Calculated properties

LaCrC (space group P4/nmm); r2SCAN+rVV10; volume 17.6 Å³ per atom
(VO)2F4·3H2O (space group C2/c); r2SCAN+U+rVV10; volume 9.2 Å³ per atom [observed: volume 9.77 Å³/atom (173 K, diffraction)]
Ba2PdMoTe4 (space group P1); r²SCAN; volume 34.7 Å³ per atom
VFeRhZn (space group F-43m); r²SCAN; volume 12.8 Å³ per atom
NiCuAu2 (space group Cmmm); r²SCAN; volume 14.2 Å³ per atom
MgCd2S2Te (space group P3m1); mBEEF; volume 27.8 Å³ per atom
NiSe4 (space group P2_1/c); r2SCAN+rVV10; volume 20.4 Å³ per atom
Ni5Co2SiGe3 (space group P3m1); MACE-MPA-0 (machine-learned potential); volume 12.3 Å³ per atom